Simulation summary

## SnPt3S2Se6 in Pm, sheet, 2 layers
r2SCAN+D3(BJ) results
cleavage energy: 0.38 J/m²

## chalcopyrite AGSe
r2SCAN+rVV10 results
remark: without LO-TO splitting
highest zone-center phonon: 246 cm⁻¹
expt.: highest zone-centre phonon = 252 cm⁻¹ (by infrared spectroscopy)

## Ag2AuSn4 in C2/m
r²SCAN results
plasma frequency: 6.24 eV
rms Fermi velocity: 10.0 ×10⁵ m/s
resistivity times mean free path: 13.2 ×10⁻¹⁶ Ω m²
lowest plasma frequency: 5.82 eV
highest plasma frequency: 6.65 eV
resistivity times mean free path along best axis: 11.6 ×10⁻¹⁶ Ω m²

## NiW in P2₁/m
r²SCAN results
colour CIELAB (L*): 80
colour CIELAB (a*): -1
colour CIELAB (b*): 1
colour CIELAB (C*): 2